crystal	space group	case	expt.	method	remark	result
Y4AuZn3	P4/mmm	-	-	DFT-r2SCAN	-	absorption of a small sphere in water (400 to 700 nm) 19 μm²/μm³; absorption of a small sphere in water (700 to 1350 nm) 7.2 μm²/μm³
Ag3GeF8	C222	-	-	DFT-r2SCAN	-	net magnetic moment 0.08 μB per atom
Pb₅GeBr₁₂	C2/m, No. 12	-	-	r2SCAN+rVV10	-	mean Bader basin volume (Pb) 25.3 Å³; mean Bader basin volume (Ge) 18.1 Å³; mean Bader basin volume (Br) 38.6 Å³
Ni₄InGe₃	Im3̄m, No. 229	-	-	PET-OMat-S (machine-learned potential)	-	lowest optical phonon at the zone centre (negative if imaginary) -44.35 cm⁻¹
δ′-NbN	P6₃/mmc, No. 194	uniaxially strained by -0.8% along [0001]	-	DFT-HSE06	-	lowest optical phonon at the zone centre (negative if imaginary) 186.0 cm⁻¹
Hf₄NbC₄	I4/m, No. 87	-	-	DFT-r2SCAN	-	shear modulus 142 GPa; Young's modulus 348 GPa
RbPuTe₂	R3̄m, No. 166	-	-	r2SCAN+rVV10	-	net magnetic moment 1.25 μB per atom
FePd₆	C2/m, No. 12	-	-	DFT-r2SCAN	-	largest atomic moment 3.59 μB; magnetisation 0.62 T; size of the spin polarisation at Fermi level 61 %
B2 RhGa	-	-	formation enthalpy = -146 kJ/mol (by direct synthesis calorimetry)	MS2	doubtful: it includes the strain energy of another functional's geometry	formation energy -0.76 eV per atom
La in place of Ni at the interface of NiSi(101) on Si(111)	-	1.95×10¹⁴ per cm²	-	DFT-r2SCAN	another sort of site lies lower; a lone dopant may differ; an idealized interface; this method failed its lab check	electron barrier 0.07 eV; hole barrier 0.71 eV
Mn₂Ni₉Ga	P4/mmm, No. 123	-	-	DFT-r2SCAN	-	formation energy -0.23 eV per atom
Hf₄C₂O	C2/m, No. 12	-	-	DFT-r2SCAN	-	colour CIELAB (L*) 73; colour CIELAB (a*) 0.00; colour CIELAB (b*) 7; colour CIELAB (C*) 7
PuAl₄	Imma, No. 74	-	-	DFT-r2SCAN	-	elastic constant (C11) 146 GPa; elastic constant (C12) 47.5 GPa; elastic constant (C13) 46.5 GPa; elastic constant (C22) 129 GPa; elastic constant (C23) 28.7 GPa; elastic constant (C33) 192 GPa
triphylite (LiFePO₄)	-	-	-	B3LYP	-	calculated least direct gap 4.12 eV
Cd₂ZnSeTe₂	I4̄m2, No. 119	-	-	PET-MAD-S 1.6 (machine-learned potential)	without LO-TO splitting	highest zone-center phonon frequency 188 cm⁻¹
LiBaLaSe3	Cmcm	-	-	r2SCAN+rVV10	-	hole mass (along b) 0.96 m_e; hole mass (along a) 1.6 m_e; hole mass (along c) 3.2 m_e